Computed values

DFT-r2SCAN predicts that Fe2Ni6Rh [C2/m] (remark: metallic, and in good metals electrons carry most of the heat) has a bulk over shear modulus of 2.24, a longitudinal sound speed of 6.08 km/s, a transverse sound speed of 3.22 km/s, a mean sound speed of 3.60 km/s, a Debye temperature of 477 K and a minimum lattice thermal conductivity of 1.4 W/(m K).

DFT-r2SCAN gives monoclinic CoCr2Se4 [C2/m] a bulk over shear modulus of 1.62, a longitudinal sound speed of 4.53 km/s, a transverse sound speed of 2.64 km/s, a mean sound speed of 2.92 km/s, a Debye temperature of 326 K and a minimum lattice thermal conductivity of 0.77 W/(m K).

r2SCAN+rVV10 gives trigonal Zr3Te4S2 [P3m1] (remark: metallic, and in good metals electrons carry most of the heat) a bulk over shear modulus of 1.45, a longitudinal sound speed of 3.23 km/s, a transverse sound speed of 1.94 km/s, a mean sound speed of 2.14 km/s, a Debye temperature of 209 K and a minimum lattice thermal conductivity of 0.43 W/(m K).

Experimentally, YbMnSb2 (P4/nmm) has a Debye temperature of 204 K (tetragonal layered, single crystal, calorimetric, low-temperature specific heat in 9 T). DFT-r2SCAN predicts that YbMnSb2 [P4/nmm] (remark: metallic, and in good metals electrons carry most of the heat) has a bulk over shear modulus of 1.38, a longitudinal sound speed of 3.38 km/s, a transverse sound speed of 2.05 km/s, a mean sound speed of 2.26 km/s, a Debye temperature of 231 K and a minimum lattice thermal conductivity of 0.49 W/(m K).

r2SCAN+rVV10 predicts that C11H11CdNO5 [P-1] has a bulk over shear modulus of 2.31, a longitudinal sound speed of 3.96 km/s, a transverse sound speed of 2.07 km/s, a mean sound speed of 2.32 km/s, a Debye temperature of 319 K and a minimum lattice thermal conductivity of 0.96 W/(m K).

As measured, CaWO4 (I41/a) has a longitudinal speed of sound of 4.697 km/s (tetragonal, 293 K, Hill average of measured adiabatic single-crystal elastic constants), a transverse speed of sound of 2.472 km/s (tetragonal, 293 K, Hill average of single-crystal elastic constants) and a Debye temperature of 349.1 K (tetragonal, 293 K, from elastic constants, Hill average of measured adiabatic single-crystal elastic constants). DFT-r2SCAN gives tetragonal CaWO4 [I41/a] a bulk over shear modulus of 2.20, a longitudinal sound speed of 4.71 km/s, a transverse sound speed of 2.50 km/s, a mean sound speed of 2.80 km/s, a Debye temperature of 354 K and a minimum lattice thermal conductivity of 0.98 W/(m K).

DFT-r2SCAN predicts that orthorhombic Zr3SnO [Cmcm] (remark: metallic, and in good metals electrons carry most of the heat) has a bulk over shear modulus of 2.71, a longitudinal sound speed of 5.39 km/s, a transverse sound speed of 2.68 km/s, a mean sound speed of 3.01 km/s, a Debye temperature of 340 K and a minimum lattice thermal conductivity of 0.86 W/(m K).

r2SCAN+U gives perovskite CeScO3 a bulk over shear modulus of 1.98, a longitudinal sound speed of 6.93 km/s, a transverse sound speed of 3.81 km/s, a mean sound speed of 4.24 km/s, a Debye temperature of 535 K and a minimum lattice thermal conductivity of 1.5 W/(m K).